First-principles data

Calculations on intermetallic Zr2Pd3Ag (P4mm, no. 99) with r2SCAN meta-GGA yield a states at the Fermi level per eV per atom of its element (Zr 4d) of 0.46, a states at the Fermi level per eV per atom of its element (Pd 4d) of 0.080 and a states at the Fermi level per eV per atom of its element (Ag 4d) of 0.020.

Calculations on cerium americium nitride (Ce4AmN5) (I4/mmm, no. 139) with r2SCAN meta-GGA yield a wavelength (dip in reflectance) of 690 nm and a reflectance (dip in reflectance) of 23 %.

With HSE06 hybrid DFT, we obtain for ordered CsCuCdSe1.5S0.5 (Cm, no. 8) (+2.25% uniaxial strain along [100]) a calculated smallest direct gap of 3.146 eV, an energy relative to the unstrained cell of 1.047 meV/atom and a uniaxial stress, positive in tension of 0.488 GPa.

Calculations on potassium scandium indium sulfide (KSc2InS4) (P-6m2, no. 187) with r²SCAN shifted to the HSE06 gap yield a calculated onset above band gap of 1.05 eV, an onset of direct absorption at 10 per μm of 2.97 eV, a direct absorption at 589 nm of 0.00 per μm and an efficiency of an ideal solar cell 0.5 μm thick by direct absorption of 3.7 %.

With r2SCAN meta-GGA, we obtain for intermetallic Cu2Ni3Sn2 (C2/m, no. 12) (+0.75% biaxial strain in the (001) plane) a lattice constant a of 11.47 Å, a lattice constant b of 4.057 Å, a lattice constant c of 4.855 Å, a density of 8.116 g/cm³, a mean distance to the nearest neighbour of 2.437 Å and a shortest distance from Sn to its first shell of neighbours of 2.512 Å.

Calculations on intermetallic LaYScZn (P4mm, no. 99) with r2SCAN meta-GGA yield a largest spin moment within a sphere of 0.38 μB.

Calculations on interstitial H in thallium copper tantalum sulfide (Tl3Cu3Ta2S8) (C2, no. 5) with HSE06 hybrid DFT yield a transition level above valence band (+1/-1) of 1.62 eV and a transition level below conduction band (+1/-1) of 1.00 eV.

With HSE06 hybrid DFT, we obtain for a neutral O monovacancy in lanthanum hafnium niobium oxide (LaHfNbO6) (Pna21, no. 33) (O-rich) a formation energy of 6.19 eV.

Calculations on crystalline Ni on amorphous Al2O3 with r²SCAN with HSE06 band edges (remark: a learned potential made the glass; doubtful) yield a hole barrier of 3.513 eV.

With GGA-PBEsol, we obtain for BaAg9 (C2/m) a formation energy of -0.01 eV per atom.

Calculations on calcium silver gallium germanide (Ca3AgGa3Ge2) (P-62m, no. 189) with r2SCAN meta-GGA yield a colour CIELAB (L*) of 83, a colour CIELAB (a*) of -5, a colour CIELAB (b*) of 5 and a colour CIELAB (C*) of 7.

With r²SCAN+U, we obtain for cobalt vanadium oxide (CoVO3) (P-1, no. 2) a vibrational free energy (50 K) of 69 meV/atom, a vibrational free energy (100 K) of 68 meV/atom, a vibrational free energy (200 K) of 61 meV/atom, a vibrational free energy (298 K) of 47 meV/atom, a vibrational free energy (600 K) of -32 meV/atom and a vibrational free energy (1000 K) of -193 meV/atom.

Experiment gives HfS2 (P-3m1) a highest zone-centre phonon of 336 cm⁻¹ (single crystal, Raman scattering). Calculations on hafnium disulphide (R-3m, no. 166) with vdW-DF (remark: without LO-TO splitting) yield a highest zone-center phonon frequency of 321 cm⁻¹.

With r2SCAN meta-GGA, we obtain for interstitial Pt in a-Si42.86N57.14 (mean over sites) (remark: the same calculation in HSE06 failed its lab check in oxides; a learned potential made the glass) a transition level above valence band (+2/+1) of 0.16 eV, a transition level above valence band (+1/0) of 0.28 eV, a transition level above valence band (0/-1) of 2.72 eV and a transition level above valence band (+2/0) of 0.22 eV.

With r2SCAN meta-GGA, we obtain for lutetium ruthenium oxide (Lu6RuO12) (R-3, no. 148) (at 600 K) (remark: metallic, and in good metals electrons carry most of the heat; the lattice part leaves out scattering by electrons, so may be too high) a lattice thermal conductivity (a) of 1.6 W/(m K), a lattice thermal conductivity (b) of 1.6 W/(m K) and a lattice thermal conductivity (c) of 1.8 W/(m K).

With r²SCAN + SOC, we obtain for conduction electrons in zirconium(I) bromide (R-3m, no. 166) (remark: The undoped crystal's own electrons and holes change the coefficient by 10 μV/K or more up to 10²¹ per cm³ at 300 K, up to 10²¹ at 600 K and up to 10²¹ at 900 K, and the second set's often at heavier doping and lower temperature too. Those values, of which some even have their sign reversed, hang on the gap, and on giving electrons and holes the same relaxation time. r2SCAN usually makes a gap too narrow. HSE06 gives these bands a gap of 0.13 eV) a highest power factor over relaxation time (300 K) of 30 ×10¹⁰ W/(m K² s), a highest power factor over relaxation time (600 K) of 38 ×10¹⁰ W/(m K² s) and a highest power factor over relaxation time (900 K) of 34 ×10¹⁰ W/(m K² s).